Formula, Symmetry, System, measured, Theory, Result
V13BaO18, P-1, -, -, HSE06, theoretical energy gap 1.38 eV
In9Ir2Ca, P6/mmm, -, -, r2SCAN, reflectance at a wavelength of 450 nm 62 %; reflectance at a wavelength of 550 nm 63 %; reflectance at a wavelength of 633 nm 63 %; reflectance at a wavelength of 650 nm 63 %
alpha-GeSe, Pnma, "(100) surface, ending in Ge over Se, from the bulk band edges", GeSe (Pnma): surface electron affinity 4.27 eV (ionisation energy less the band gap), r2SCAN+rVV10, surface electron affinity (EA) 3.84 eV
UCd2O5, C2/c, -, -, r2SCAN, elastic tensor component C44 24.6 GPa; elastic tensor component C55 34.4 GPa; elastic tensor component C66 26.0 GPa; elastic tensor component C15 11.6 GPa; elastic tensor component C25 2.9 GPa; elastic tensor component C35 -15.3 GPa
CuC4N10H10Cl2, P-1, -, -, r2SCAN+rVV10, mean atoms-in-molecules (AIM) basin volume for Cu 10.7 Å³; mean atoms-in-molecules (AIM) basin volume for C 7.3 Å³; mean atoms-in-molecules (AIM) basin volume for N 12.0 Å³; mean atoms-in-molecules (AIM) basin volume for H 4.8 Å³; mean atoms-in-molecules (AIM) basin volume for Cl 29.8 Å³
CdLaKBr6, P-31c, -, -, r2SCAN+rVV10, EFG tensor eigenvalue V_zz for K 0.021 ×10²¹ V/m²; potassium electric field gradient (EFG) asymmetry parameter 0.00; magnitude of C_Q(K) 0.030 MHz; max. NQR freq. (K) 0.015 MHz; EFG tensor eigenvalue V_zz for La 1.98 ×10²¹ V/m²; lanthanum electric field gradient (EFG) asymmetry parameter 0.00
C14H10Cl2Cu2N4, P21/c, -, -, r2SCAN+rVV10 shifted to the HSE06 gap, "n (λ = 589 nm, E at 4° to c) 2.07; n(589 nm) nearly ⊥ bc 2.18; refractive index for 589 nm light polarised parallel to the b-axis 2.51"
C18H10S2, P21/c, -, "volume 10.55 Å³/atom (120 K, diffraction)", r2SCAN+D3(BJ), mean atomic volume 10.3 Å^3/atom
ScLa2SbO7, Imma, p-type carriers, -, r2SCAN + spin-orbit coupling, thermopower S with 1e+18 carriers/cm³ at 600 K 671 uV/K; thermopower S with 1e+19 carriers/cm³ at 600 K 473 uV/K; thermopower S with 1e+20 carriers/cm³ at 600 K 280 uV/K; thermopower S with 1e+21 carriers/cm³ at 600 K 115 uV/K
C10H12CuN4O6, P-1, -, -, r2SCAN+rVV10, mean atomic volume 8.9 Å^3/atom
Ca4GdO10B3, Cm, -, -, vdW-DF2, net spin moment 0.39 μB per atom
(110)-oriented ZnAg2SiSe3S surface, Cm, -, -, r2SCAN, surface energy 0.36 J/m^2